Compound, Symmetry, Case, Theory, Remark, Result, expt.
CdSnGeO5, C2/c, -, r2SCAN, -, VB1–VB2 splitting 0.01 eV, -
PtCo4Pd, P2/m, -, PBEsol, -, DOS within ~0.2 eV of E_F 0.845 states/eV per atom; degree of spin polarisation around E_F -58.05 %; G_Hill 113.0 GPa; Hill Young's modulus E_H 292.6 GPa; largest single-site spin moment (m_max) 1.821 Bohr magnetons; Poisson's ratio (Hill) 0.294, -
zinc-blende CdS, "F-43m, No. 216", -, EV93, -, computed E_g 1.81 eV, band gap = 2.4 eV (sphalerite)
rhombohedral Li2ZrTeO6, "R3, No. 146", -, r2SCAN, -, "Li c-axis RMS displacement at 298 K 0.154 angstrom; root mean square atomic displacement (Li, ⊥ c, 298 K) 0.103 angstrom; Zr c-axis RMS displacement at 298 K 0.058 angstrom; root mean square atomic displacement (Zr, ⊥ c, 298 K) 0.059 angstrom; Te c-axis RMS displacement at 298 K 0.049 angstrom; root mean square atomic displacement (Te, ⊥ c, 298 K) 0.050 angstrom", -
monoclinic Ba3TeO6, "P21/c, No. 14", -, r2SCAN, -, bulk modulus B_0 100 GPa, -
tetragonal Ba2Zn3AlGe4, "P-4m2, No. 115", -, r2SCAN, -, bulk modulus B_0 61 GPa, -
monoclinic Sn4PtS10, "C2/m, No. 12", "sheet, 2 layers", r2SCAN+D3(BJ), -, E_vac − E_VBM 6.72 eV, -
tetragonal Ba2Ag3ZnSb4, "P-4m2, No. 115", -, r2SCAN+rVV10, -, real part of the dielectric constant at a wavelength of 633 nm 11; imaginary dielectric function ε_2(633 nm) 13, -
tetragonal ZrO2, -, As_O defect, DD-RSH-CAM, further charges may be stable, trap level E_t − E_v (-1/+1) 4.24 eV; trap depth E_c − E_t (-1/+1) 2.42 eV, -
cubic ZrCo4Sn, "F-43m, No. 216", -, r2SCAN, -, real part of the dielectric constant at a wavelength of 633 nm -4.9; imaginary dielectric function ε_2(633 nm) 34, -
orthorhombic MgSnN2 (120), -, -, r2SCAN, -, E_vac − E_VBM 4.67 eV, -
rhombohedral Na2TlSbCl6, "R3, No. 146", -, r2SCAN+rVV10, -, nearest-neighbour Sb–Cl distance 2.60 angstrom; nearest-neighbour Na–Cl distance 2.71 angstrom; nearest-neighbour Tl–Cl distance 3.12 angstrom, -
MgNiPt2O6, Cmmm, -, r2SCAN+U, -, m_e* along c 1.3 m0; electron effective mass along the b axis 1.7 m0; m_e* along a 5.1 m0, -
CaPdAlGe2, I-4m2, -, r2SCAN, -, "Pd 4d orbital occupancy per atom 9.4; palladium 4d band centre (filled states only, Fermi level at zero) -3.78 eV; Al 3p orbital occupancy per atom 2.1; aluminum 3p band centre (filled states only, Fermi level at zero) -4.85 eV; Ge 4s orbital occupancy per atom 1.3; germanium 4s band centre (filled states only, Fermi level at zero) -9.63 eV", -
LiMgAl3TiSi2O12, P21, -, HSE06, -, computed minimum direct energy gap 5.31 eV, -
tetragonal YCu2O4, "I41/a, No. 88", -, r2SCAN, without LO-TO splitting, ω_max(Γ) 652 cm-1, -
orthorhombic Ti3SiC, "Cmcm, No. 63", -, r2SCAN, -, L* value 74; CIE a* 0.00; yellowness (b*) -1; C* value in CIELAB color space 1, -
tetragonal Ag2CoI4, "I-42m, No. 121", -, r2SCAN+U+rVV10, -, mean atoms-in-molecules (AIM) basin volume for Ag 25.1 Å3; mean atoms-in-molecules (AIM) basin volume for Co 15.6 Å3; mean atoms-in-molecules (AIM) basin volume for I 44.9 Å3, -
hexagonal Sc3RhNi2Sn3 (10-10), "P-62m, No. 189", 12.6 Å film, BEEF-vdW, -, work function φ 3.91 eV, -
orthorhombic Ba3ZnIn, "Cmcm, No. 63", -, r2SCAN+rVV10, -, real part of the dielectric constant at a wavelength of 633 nm -6.5; imaginary dielectric function ε_2(633 nm) 13, -
orthorhombic C10H8CdCl2N2, "Pban, No. 50", electrons, r2SCAN + SOC, "The electrons are so heavy that they may hop rather than move in bands, which the calculation assumes", maximum PF/τ at 300 K 6.4 ×10¹⁰ W/(m K² s); maximum PF/τ at 600 K 8.8 ×10¹⁰ W/(m K² s); maximum PF/τ at 900 K 9.9 ×10¹⁰ W/(m K² s), -
hexagonal Sc2PSb, "P63/mmc, No. 194", -, SCAN, -, E_form -1.34 eV atom⁻¹, -
monoclinic Ca3Sc2TaN6, "C2/m, No. 12", -, r2SCAN, -, N_3d(E_F) of Ca in states/(eV·Ca atom) 0.12; N_3d(E_F) of Sc in states/(eV·Sc atom) 0.068; N_5d(E_F) of Ta in states/(eV·Ta atom) 0.051; N_2p(E_F) of N in states/(eV·N atom) 0.66, -
rhombohedral Sc2S3, "R-3, No. 148", at 2 GPa, DD-RSH-CAM, -, computed E_g^dir 3.193 eV, "Sc2S3 (Fddd): optical gap = 2.53 eV (at an unstated temperature, by diffuse reflectance, on a powder)"